CaHgSn2O6 in Pmn21 (temperature: 300) was studied in Boltzmann equation in r2SCAN, where its average κ_L (r2SCAN, 300 K) equals 2.71 W/m·K. Within Boltzmann equation in r2SCAN, RbAcZr2O6 in Pmn2_1, No. 31 (temperature: 300) is found to have an average κ_L (r2SCAN, 300 K) of 2.18 W/m·K, a lattice contribution to the thermal conductivity along the least conducting axis at 300 K, calculated by solving the BTE with the r²SCAN functional of 2.10 W/m·K, a ratio of largest to smallest principal lattice thermal conductivity at 300 K from the phonon Boltzmann equation at the r²SCAN level of 1.07, a r2SCAN BTE mode-averaged phonon linewidth normalized by frequency at 300 K of 4.1 % and a proportion of κ_L due to wave-like phonon tunnelling at 300 K (Boltzmann equation, r2SCAN) of 27 %. Ca2LaSbO6 in Pc (temperature: 300) was studied in Boltzmann equation in r2SCAN, where its average κ_L (r2SCAN, 300 K) equals 2.22 W/m·K, its lattice contribution to the thermal conductivity along the least conducting axis at 300 K, calculated by solving the BTE with the r²SCAN functional equals 2.13 W/m·K, its ratio of largest to smallest principal lattice thermal conductivity at 300 K from the phonon Boltzmann equation at the r²SCAN level equals 1.07, its average frequency-normalised phonon broadening at 300 K at the r2SCAN level equals 3.3 % and its proportion of κ_L due to wave-like phonon tunnelling at 300 K (Boltzmann equation, r2SCAN) equals 21 %. Within Boltzmann equation in r2SCAN, double perovskite Sr2ScSbO6 in P2_1/c, No. 14 is found to have an average κ_L (r2SCAN, 300 K) of 3.43 W/m·K. Within Boltzmann equation in r2SCAN, Ir2S3 in R-3c, No. 167 (temperature: 300) is found to have an average κ_L (r2SCAN, 300 K) of 32.0 W/m·K. Within Boltzmann equation in r2SCAN, hexagonal Y2O2S (temperature: 300) is found to have an average κ_L (r2SCAN, 300 K) of 15.9 W/m·K. Li2TiO3 in Cmc2_1, No. 36 (temperature: 300) was studied in Boltzmann equation in r2SCAN, where its average κ_L (r2SCAN, 300 K) equals 12.1 W/m·K, its lattice contribution to the thermal conductivity along the least conducting axis at 300 K, calculated by solving the BTE with the r²SCAN functional equals 9.84 W/m·K, its ratio of largest to smallest principal lattice thermal conductivity at 300 K from the phonon Boltzmann equation at the r²SCAN level equals 1.58, its r2SCAN BTE mode-averaged phonon linewidth normalized by frequency at 300 K equals 1.5 % and its proportion of κ_L due to wave-like phonon tunnelling at 300 K (Boltzmann equation, r2SCAN) equals 3 %. Measurements on Li2TiO3 (C2/c) find a thermal conductivity of 3 W/(m K) (polycrystal, 300 K, laser flash diffusivity and heat capacity). Within Boltzmann equation in r2SCAN, CsNaZrF6 in F-43m (temperature: 300) is found to have an average κ_L (r2SCAN, 300 K) of 0.99 W/m·K. AcBO3 in P21/m (temperature: 300) was studied in Boltzmann equation in r2SCAN, where its average κ_L (r2SCAN, 300 K) equals 3.37 W/m·K.